zincblende CdSe by rSCAN => atomic volume 28.7 Å^3/atom; vs experiment: CdSe (P63mc): volume 28.05 Å³/atom (diffraction)
YCuOTe in P4/nmm by DFT-PBE => atomic volume 18.9 Å^3/atom
PbFCl-type PrOCl by PET-OMat-S (machine-learned potential) => atomic volume 19.3 Å^3/atom; vs experiment: volume 18.63 Å³/atom (diffraction)
TlCu3S2 in P63/mmc by DFT-HSE06 => atomic volume 26.4 Å^3/atom
YCr₂O₆ in P3̄1m by r²SCAN+U => atomic volume 11.3 Å^3/atom
KMgCl₃ in Pm3̄m by DFT-HSE06 => atomic volume 24.8 Å^3/atom
layered LiRhO2 in R-3m by DFT-PBE => atomic volume 9.9 Å^3/atom
HfVGe2 in P4/mmm by DFT-PBEsol (remark: not the ground state) => atomic volume 17.5 Å^3/atom
GaAl2P2As in I-4m2 by PET-OMAD-S (machine-learned potential) => atomic volume 21.1 Å^3/atom
Ca2Al3Si4 in Cmc21 by DFT-r2SCAN => atomic volume 18.7 Å^3/atom
HgTiNSb in P3m1, 6 GPa by CHGNet 0.3.0 (machine-learned potential) => atomic volume 21.6 Å^3/atom
Al in Fm-3m, -0.75% biaxial strain in the (001) plane by DFT-r2SCAN (remark: doubtful: the k-mesh, or the interpolation on it, may be too coarse) => atomic volume 15.7 Å^3/atom; vs experiment: unstrained Al (Fm-3m): volume 16.41 Å³/atom (diffraction)
La2O2Se in P-3m1 by r²SCAN+rVV10 => atomic volume 20.6 Å^3/atom; vs experiment: volume 20.44 Å³/atom (diffraction)
NaIn₂ in P6₃/mmc by PET-MAD-S 1.6 (machine-learned potential) => atomic volume 26.2 Å^3/atom
Na₃In₂Bi₂Sb in Cmcm by r²SCAN+rVV10 => atomic volume 30.9 Å^3/atom
GaAs, under biaxial strain of +2.4% in the (001) plane by GFN1-xTB (tight binding) => atomic volume 24.6 Å^3/atom; vs experiment: unstrained GaAs (F-43m): volume 22.59 Å³/atom (diffraction)